DFT results

r2SCAN run on Hf2Co12P7 (P-6) finished: ρλ figure of merit along the worst transport axis = 118 ×10⁻¹⁶ Ω m², spin polarization of the current = 62 %
r2SCAN run on GeNbO (Amm2, #38) finished: mean atomic volume = 16 A^3/atom
r2SCAN+rVV10 run on RhS4Sb (C2/m, #12) finished: m_h at 2° to [100] = 0.96 m0, hole mass along the b-axis = 1.1 m0, hole effective mass at 2° from the c* axis = 4.0 m0
SOGGA run on WTiPd4 intermetallic (P4/mmm, #123) finished: ΔE_f = -0.3 eV per atom
r2SCAN run on Zr2PdPtGa2 (P-6m2) finished: unscreened plasma frequency = 3.56 eV, rms band velocity at the Fermi level = 4.58 ×10⁵ m/s, ρ·λ = 19.6 ×10⁻¹⁶ Ω m², minimum unscreened plasma frequency = 3.53 eV, maximum plasma energy ħω_p = 3.62 eV, resistivity × MFP along the best axis = 16.1 ×10⁻¹⁶ Ω m²
DD-RSH-CAM run on ZrPbPtS6 (zirconium lead platinum sulfide) (P3m1, #156) finished: calculated bandgap energy = 0.9 eV
r2SCAN with HSE06 band edges run on monoclinic AgS2Sb (C2/c, #15), vacant S site, 8f site at (0.14, 0.15, 0.7), most favorable growth conditions for the defect (remark: further charges may be stable) finished: formation energy in the +2 charge state with the Fermi level at the valence band maximum = -0.52 eV, formation energy in the +1 charge state with the Fermi level at the valence band maximum = 0.40 eV, formation energy in the 0 charge state with the Fermi level at the valence band maximum = 0.91 eV
r2SCANh run on stannite Cu2ZnGeS4 (I-42m) finished: calculated bandgap energy = 1.5 eV [lab value: band gap = 2.25 eV (stannite, 300 K, direct)]
PBEsol run on ClH4K5 (Immm, #71) finished: lowest zone-center optical phonon frequency (negative if imaginary) = 44.03 1/cm, direction-averaged optical dielectric constant = 2.717, isotropically averaged refractive index n(λ → ∞) = 1.648
r2SCAN run on VPd6Tl intermetallic (P4/mmm, #123) finished: average Bader volume of V = 10.1 Å³, average Bader volume of Pd = 16.1 Å³, average Bader volume of Tl = 17.3 Å³
r2SCAN run on BaTiPt intermetallic (P4/nmm, #129) finished: mean interband ε″ (800–2500 nm) = 18
r2SCAN+rVV10 run on Pt3PbSnSe2 (platinum lead tin selenide) (R-3m, #166), spin polarisation off finished: shear modulus = 10.7 GPa, Young's modulus = 30.4 GPa
r2SCAN run on Rb2LiBi (Cmcm), +2% biaxial strain in the (001) plane, other dimensions held finished: lowest zone-center optical phonon frequency (negative if imaginary) = 38.66 1/cm
r2SCAN+rVV10 shifted to the HSE06 gap run on Sr3CaPa2P6 (strontium calcium protactinium phosphide) (C2/m, #12) finished: calculated absorption edge offset above E_g = 0.23 eV, direct absorption edge (α = 10 μm⁻¹) = 1.83 eV, coefficient of direct absorption for 589 nm light = 27 per μm, photovoltaic efficiency limit of a 0.5 μm film from direct optical transitions = 24.5 %
r2SCAN+rVV10 run on YIr2In7 intermetallic (I4/mmm, #139), (105) surface finished: E_surf = 1.2 J/m2
vdW-DF-cx run on NaMgF3 (Pnma) finished: ΔE_f = -3.3 eV per atom [lab value: formation enthalpy = -1716 kJ/mol, or -3.557 eV/atom (298 K)]
r2SCAN+U+rVV10 run on RbGd2CuO4 (rubidium gadolinium copper oxide) (P-3m1, #164) finished: highest magnetic moment on any atom = 6.85 μB, magnetization = 0.00 T, min(E_non-FM) − E_FM = -4.7 meV per magnetic atom
r2SCAN+rVV10 run on O4Pt (C2/m, #12) finished: hole mass along the b-axis = 2.8 m0, hole eff. mass (a direction) = 2.9 m0
r2SCAN run on YPd2F11 (yttrium palladium fluoride) (I4/mcm, #140) finished: electron effective mass = 1.40 m0
r2SCAN run on Ca3Rh9Sn3Si2 (calcium rhodium tin silicide) (P-62m, #189) finished: ħω_p (intraband, unscreened) = 2.37 eV, lowest bare plasma energy over all polarisations = 1.84 eV, lowest bulk plasmon energy = 12.52 eV, solar absorptance α_s (opaque) = 46 %, fraction of daylight transmitted by a 10-nm-thick film = 26 %, hyperbolic bandwidth = 0.00 eV
r2SCAN+rVV10 run on Ba2Cd2Sb3 (barium cadmium antimonide) (C2/m, #12), (111) surface, terminated by Ba over Cd finished: average surface stress (f_xx + f_yy)/2 (positive in tension) = 0.0 N/m
PBEsol run on Os2AlInO8 (osmium aluminum indium oxide) (P-1, #2) finished: mean atomic volume = 11 A^3/atom
r2SCAN run on Ca2Rh3CuGe4 (P-4m2) finished: Cu NQCC (absolute value) = 16.6 MHz, maximum copper nuclear quadrupole resonance (NQR) frequency = 8.30 MHz
r2SCAN+rVV10 run on Sn3Bi2 (R-3m) finished: mean atomic volume = 36 A^3/atom
PBEsol+DMFT run on ordered TaW0.8Mo0.2 (P4/mmm, #123) finished: max. long-lived d moment (PM state) = 0.064 μB, largest unscreened (instantaneous) d-shell local moment = 1.728 μB, mass enhancement m*/m = 1.012
PBEsol run on YAgO2 (yttrium silver oxide) (R-3m, #166) finished: B_0 = 117 GPa
Boltzmann equation in r2SCAN+rVV10, with Sn's mass set to 75 run on SnAs2 (Pbam), temperature: 300, mass of: Sn, mass: 75.0 finished: average lattice thermal conductivity at 300 K (BTE, r2SCAN) with the atomic mass of one element changed = 7.14 W/(m K), maximum directional κ_L at 300 K from the r2SCAN phonon Boltzmann transport equation with one element's mass modified = 17.94 W/(m K), lowest directional κ_L at 300 K (r2SCAN, phonon BTE, mass of one element altered) = 1.06 W/(m K), lattice thermal conductivity anisotropy κ_max/κ_min at 300 K with one element's mass changed (BTE, r2SCAN) = 16.93, orientationally averaged lattice thermal conductivity κ_l at 300 K with monoisotopic elements and mass substitution on one species (Peierls–Boltzmann equation, r2SCAN) = 7.27 W/(m K), mean phonon Γ/ω at 300 K (r2SCAN BTE, atomic mass of one species altered) = 0.58 %
r2SCAN+rVV10 and PBEsol+U run on CuMnInTe3 (Cm) finished: largest squared electromechanical coupling factor for thickness-shear vibration = 0.2 %, highest transverse thin-film piezoelectric coefficient e_31,f = 0.09 C/m2, energy-harvesting figure of merit FOM_max = 0.08 GPa
PBEsol with spin–orbit coupling run on V4AuGaC2 (vanadium gold gallium carbide) (P-6m2, #187) finished: phonon energy ħω below which 50% of the resistivity ρ(77 K) arises = 15 meV
r2SCAN run on ZrPd4Au3 intermetallic (I4/mmm, #139) finished: mean atomic volume = 16 A^3/atom
r2SCAN+U+rVV10 run on Tl3TiBr6 (thallium titanium bromide) (P21/c, #14) finished: Curie temperature T_C = 1.7 K, mean-field transition temperature T_MF = 2.2 K, Weiss temperature θ_W = 2.2 K, total magnon bandwidth W_mag = 1.9 meV, spin wave stiffness parameter D_sw = 11 meV Å², micromagnetic exchange constant = 0.01 pJ/m
r2SCAN run on AsLi2NaO4 (Pmn21, #31) (remark: signs depend on the cell's orientation) finished: piezoelectric coefficient e15 = 0.21 C/m2, piezoelectric coefficient e24 = 0.30 C/m2, piezoelectric coefficient e31 = 0.42 C/m2, piezoelectric coefficient e32 = 0.23 C/m2, piezoelectric coefficient e33 = -0.73 C/m2